| compound | space group | case | experiment | method | remark | result |
|---|---|---|---|---|---|---|
| Cs4TlI5 | I4 | - | - | r²SCAN+rVV10 | - | c-axis electron effective mass 0.21 mₑ |
| La3BiS6 | Cmc21 | - | - | r²SCAN+rVV10 shifted to the HSE06 gap | - | calculated blueshift of the absorption onset from the bandgap 0.33 eV; direct optical absorption onset E_onset at 10 μm⁻¹ 2.74 eV; α_dir(589 nm) 0.00 per μm; maximum theoretical PV efficiency for a 0.5-micrometer-thick absorber (direct absorption only) 9.7 % |
| Ti8ON7(311) slab | Fm-3m | Ti-terminated, with 3 Ti beneath | - | r²SCAN | - | work function 3.44 eV |
| Na2Pb3PuSe6 | C2/m | - | - | HSE06 | - | calculated bandgap 0.82 eV |
| VH2 | I4/mmm | (100) surface, ending in half a plane of VH2 over VH2 | - | r²SCAN | - | mean in-plane tensile surface stress 1.5 N/m |
| Rb3PuCl7 | Cm | - | - | r²SCAN+rVV10 | - | μ0M 0.13 T |
| Ag2PbGeS4 | Ama2 | electron carriers | - | r²SCAN+SOC | The undoped crystal's own electrons and holes change the coefficient by 10 μV/K or more up to 10¹⁸ per cm³ at 900 K, and the second set's often at heavier doping and lower temperature too. Those values hang on the gap, and on giving electrons and holes the same relaxation time. r2SCAN usually makes a gap too narrow | maximum power factor per unit relaxation time (PF/τ) at room temperature 9.8 ×10¹⁰ W/(m K² s); maximum power factor per unit relaxation time (PF/τ) at 600 K 22 ×10¹⁰ W/(m K² s); maximum power factor per unit relaxation time (PF/τ) at 900 K 31 ×10¹⁰ W/(m K² s) |
| BaSnO3 (110) grown on SiB3 (110) | - | - | - | r²SCAN+rVV10 | - | work of separation (WoS) 2.71 J m-2; d_min (film–substrate) 1.41 angstrom; dipole-induced potential shift at the interface -0.675 eV |
| C13H17FO2 | C2 | - | - | r²SCAN | - | r2SCAN Eg w/o SOC 4.39 eV |
| beta-Ga2O3 | - | O–Al defect pair (O_{i}–Al_{Ga}) | - | HSE06 | - | binding energy Eb ((Al_{Ga}–O_{i})^+ formed from Al_{Ga}^0 + O_{i}^+, energy released on pairing) 0.12 eV; binding energy Eb ((Al_{Ga}–O_{i})^0 formed from Al_{Ga}^0 + O_{i}^0, energy released on pairing) 0.12 eV; binding energy Eb ((Al_{Ga}–O_{i})^2- formed from Al_{Ga}^0 + O_{i}^2-, energy released on pairing) 0.19 eV |
| Sr2CaTeO6 | R-3 | - | - | r²SCAN | - | E(VB) − E(VB−1) 0.08 eV |
| Co2IrAl4 | R-3m | on the lattice of Co2NiAl4 | - | WC | - | average DOS within approximately ±0.2 eV of the Fermi level 0.560 states/eV per atom |
| CdSnS2 | P4/mmm | constrained to the CdPbS2 lattice | - | HSEsol | - | lowest ω_opt(Γ) (< 0 if imaginary) -61.83 cm⁻¹ |
| Ge2Ta2O7 | Cmc21 | - | - | r²SCAN | signs depend on the cell's orientation | d33 (SHG) -5.29 pm/V; d31 (SHG) -2.24 pm/V; d32 (SHG) -2.21 pm/V |
| Hf6CoBi2 | P-62m | - | - | r²SCAN | - | phonon energy at which the cumulative resistivity at 77 K reaches 50% of its total 6.7 meV |
| A15 V3Si | - | -1.5% [111] uniaxial strain | unstrained V3Si (Pm-3n): volume 13.24 Å³/atom (diffraction) | vdW-DF2 | - | volume 13.5 A^3/atom |